Calculated properties

Ba2ZnZrTe5 [Cmc21] by DFT-r2SCAN → r²SCAN energy gap without spin-orbit interaction 0.40 eV
Ge₃O₁₂Sc₂Sr₃ [Ia3̄d, #230] by DFT-r2SCAN → r²SCAN energy gap without spin-orbit interaction 4.04 eV
CaMgGe2S6 [C2/c] by DFT-r2SCAN → r²SCAN energy gap without spin-orbit interaction 1.73 eV
Ag₂In₂Se₃Te [C2, #5] by DFT-r2SCAN → r²SCAN energy gap without spin-orbit interaction 0.44 eV
At₂Sr₂Te [P3̄m1, #164] by DFT-r2SCAN → r²SCAN energy gap without spin-orbit interaction 2.89 eV
Mg₃SnTe₄ [P2/c, #13] by DFT-r2SCAN → r²SCAN energy gap without spin-orbit interaction 0.71 eV
LaPO4 [P6222] by DFT-r2SCAN → r²SCAN energy gap without spin-orbit interaction 5.56 eV; vs observed: LaPO4 (P21/c): band gap 8.7 eV
C2PCl9 [R-3m] by DFT-r2SCAN → r²SCAN energy gap without spin-orbit interaction 3.88 eV
C₁₂H₈BrCuN₂ [P1̄, #2] by DFT-r2SCAN → r²SCAN energy gap without spin-orbit interaction 1.14 eV
C₁₂H₁₉Ga [P1̄, #2] by DFT-r2SCAN → r²SCAN energy gap without spin-orbit interaction 3.97 eV
(NO2)SbF6 [Cmmm] by DFT-r2SCAN → r²SCAN energy gap without spin-orbit interaction 4.29 eV
Ag₂O₁₂SrV₄ [P4/nbm, #125] by DFT-r2SCAN → r²SCAN energy gap without spin-orbit interaction 2.18 eV
MgN₄W₂Zn [P3̄m1, #164] by DFT-r2SCAN → r²SCAN energy gap without spin-orbit interaction 0.77 eV
C13H14Cl2N2O2RuS [P-1] by DFT-r2SCAN → r²SCAN energy gap without spin-orbit interaction 2.20 eV
At₃CsGe [R3m, #160] by DFT-r2SCAN → r²SCAN energy gap without spin-orbit interaction 0.66 eV
F₈InNaSn₂ [P2/m, #10] by DFT-r2SCAN → r²SCAN energy gap without spin-orbit interaction 3.21 eV
Cs2RbScBr6 [Pmmn] by DFT-r2SCAN → r²SCAN energy gap without spin-orbit interaction 3.74 eV
C₈H₄Br₃N [P2₁/c, #14] by DFT-r2SCAN → r²SCAN energy gap without spin-orbit interaction 3.16 eV
C10H12O4S [P21] by DFT-r2SCAN → r²SCAN energy gap without spin-orbit interaction 4.50 eV
Cs8As2Te [Immm] by DFT-r2SCAN → r²SCAN energy gap without spin-orbit interaction 0.69 eV
C₁₅H₁₁NO₂S [P1̄, #2] by DFT-r2SCAN → r²SCAN energy gap without spin-orbit interaction 2.57 eV
NbFeSb [F-43m] by DFT-r2SCAN → r²SCAN energy gap without spin-orbit interaction 0.74 eV; vs observed: band gap 0.41 eV (room-temperature FTIR reflectance)
Fr2NaYCl6 [Fm-3m] by DFT-r2SCAN → r²SCAN energy gap without spin-orbit interaction 5.63 eV
La₂MgO₆Ti [P2₁/c, #14] by DFT-r2SCAN → r²SCAN energy gap without spin-orbit interaction 3.68 eV
AsBeGeP [I2₁2₁2₁, #24] by DFT-r2SCAN → r²SCAN energy gap without spin-orbit interaction 0.97 eV
KNa3Al4Ge4O16 [P21] by DFT-r2SCAN → r²SCAN energy gap without spin-orbit interaction 4.62 eV
W2Se3S [P-6m2] by DFT-r2SCAN → r²SCAN energy gap without spin-orbit interaction 0.61 eV
RbTlMgF4 [I4mm] by DFT-r2SCAN → r²SCAN energy gap without spin-orbit interaction 4.66 eV
C₄H₂N₂O₂STl₂ [P2₁/c, #14] by DFT-r2SCAN → r²SCAN energy gap without spin-orbit interaction 2.61 eV
Ag₃F₈Sb [C222, #21] by DFT-r2SCAN → r²SCAN energy gap without spin-orbit interaction 1.63 eV
HgMg₃S₄ [Pmn2₁, #31] by DFT-r2SCAN → r²SCAN energy gap without spin-orbit interaction 2.67 eV
C₃Y₄ [I4̄3d, #220] by DFT-r2SCAN → r²SCAN energy gap without spin-orbit interaction 0.80 eV